Calculated properties

We ran r2SCAN meta-GGA on monoclinic holmium erbium yttrium nitride (HoErY2N4) (P2/m, no. 10) (remark: 4f levels left out) and found that its energy above hull (E_hull) is 3 meV atom⁻¹ and its volumetric mass density is 8.16 g/cm^3.
We ran HSE06 hybrid DFT on a random alloy of Bi2O2Te0.375Se0.625 (I4/mmm) and found that its calculated bandgap bowing coefficient b is -0.19 eV.
We ran PET-OMAD-S (machine-learned potential) on Y4AsTe3 (Cmmm) (remark: without LO-TO splitting) and found that its maximum zone-center phonon frequency (no LO-TO splitting) is 210 cm-1.
We ran r2SCAN meta-GGA on La3SiO2N3 (Fmm2) and found that its electron effective mass me* along the b direction is 0.81 m_0, its electron effective mass along the a axis is 1.5 m_0 and its c-axis electron effective mass is 2.3 m_0.
When a Ba vacancy (VBa) in orthorhombic barium nickel oxide (BaNiO2) (Cmcm, no. 63) (under the most favorable growth conditions for the defect) is calculated with r²SCAN with HSE06 band edges (remark: further charges may be stable), the E_form at the VBM (q = -2) is 3.08 eV.
When tetragonal magnesium tin vanadium oxide (Mg30SnVO32) (P4/mmm, no. 123) is calculated with r²SCAN+U, the magnetic moment per atom is 0.05 Bohr magnetons per atom.
When tetragonal intermetallic Cr2Ga (I4/mmm, no. 139) is calculated with r2SCAN meta-GGA, the heat of formation is -0.08 eV per atom.
When orthorhombic intermetallic RhZn3 (Pmmn, no. 59) is calculated with the learned potential PET-MAD, at its own relaxed structure and not DFT's, the MLIP-relaxed volume is 13.47 Å³/atom, the E_f (MLIP energies, MLIP-relaxed geometries) is -0.388 eV per atom and the MLIP energy above competing phases (MLIP-relaxed structures) is 13 meV atom⁻¹.
When triclinic SiAsS (P-1, no. 2) is calculated with r²SCAN+rVV10 (remark: without LO-TO splitting), the maximum zone-center phonon frequency (no LO-TO splitting) is 541 cm-1.
We ran r²SCAN+rVV10 on Fr2TlBr4 (I4/mmm) and found that its heat of formation is -1.45 eV per atom.
We ran r2SCAN meta-GGA on orthorhombic intermetallic Pd2AuGa (Fmmm, no. 69) and found that its NN Pd–Ga separation is 2.56 Å and its NN Au–Ga separation is 2.66 Å.
When SrS(100) grown on KGa3(112) is calculated with r²SCAN+rVV10, the W_sep is 0.498 J/m^2, the d_min (film–substrate) is 2.48 Å and the potential step due to the interface dipole is -0.488 eV.
When a sheet of CuAsSe2 (Pnma) (1 layer) is calculated with HSE06+D3(BJ), the CBM depth below vacuum is 4.40 eV.
When C10H13Br2N (Fdd2) is calculated with r²SCAN+rVV10, the energy spacing of the two uppermost valence bands is 0.13 eV.
When hexagonal magnesium niobium selenide (MgNb3Se6) (P6322, no. 182) is calculated with r2SCAN meta-GGA, the optical reflectivity R at 450 nm is 43 %, the optical reflectivity R at 550 nm is 37 %, the optical reflectivity R at 633 nm is 38 % and the optical reflectivity R at 650 nm is 38 %.
We ran r2SCAN meta-GGA on gamma-iron disilicide and found that its magnetic moment per atom is 0.00 Bohr magnetons per atom.
When La2Co2P2N (C2/m) is calculated with r2SCAN meta-GGA, the absolute value of the nuclear quadrupole coupling constant of nitrogen is 1.01 MHz and the highest pure quadrupole resonance frequency of nitrogen is 0.827 MHz.
We ran r2SCAN meta-GGA on orthorhombic intermetallic Cr2RhPt (Pmm2, no. 25) and found that its Cr 3d partial density of states at the Fermi level per eV per Cr atom is 0.74, its Rh 4d partial density of states at the Fermi level per eV per Rh atom is 0.56 and its Pt 5d partial density of states at the Fermi level per eV per Pt atom is 0.41.
When monoclinic TiS2I2 (C2/m, no. 12) is calculated with r²SCAN+rVV10 shifted to the HSE06 gap, the calculated absorption onset relative to the band gap is 0.11 eV, the lowest photon energy with direct absorption coefficient α_dir ≥ 10 μm⁻¹ is 1.79 eV, the direct-transition absorption coefficient α(589 nm) is 9.2 per μm and the ideal solar cell efficiency η (thickness L = 0.5 μm, direct absorption) is 26.3 %.
When monoclinic lithium oxalate (Li2C2O4) (P21/c, no. 14) is calculated with r2SCAN meta-GGA, the electron effective mass along the a axis is 2.1 m_0 and the electron effective mass me* along the b direction is 3.0 m_0.
When triclinic zirconium tantalum niobium selenide (Zr2TaNb5Se12) (P1, no. 1) is calculated with MACE-MPA-0+D3(BJ) (machine-learned potential), the min. optical phonon freq. at Γ (imag. as negative) is 38.82 cm-1.
When monoclinic C7H5NSSe (P21/c, no. 14) is calculated with r²SCAN+rVV10, the electron occupation of the 2p subshell per carbon atom is 2.7, the occupied C 2p band center relative to the valence band maximum is -5.37 eV, the electron occupation of the 1s subshell per hydrogen atom is 0.7, the occupied H 1s band center relative to the valence band maximum is -6.67 eV, the electron occupation of the 2p subshell per nitrogen atom is 3.6 and the occupied N 2p band center relative to the valence band maximum is -7.32 eV.
When holes in AgScSeS (R3m) is calculated with HSE06 with spin–orbit coupling, the peak relaxation-time-normalized power factor at 300 K is 5.5 ×10¹⁰ W/(m K² s), the peak relaxation-time-normalized power factor at 600 K is 19 ×10¹⁰ W/(m K² s) and the peak relaxation-time-normalized power factor at 900 K is 36 ×10¹⁰ W/(m K² s).
When Li3TaO4 (C2/m) is calculated with BLYP, the calculated band gap is 2.57 eV. In the lab, Li3TaO4 (alloy, Fm-3m) shows a band gap of 4.65 eV.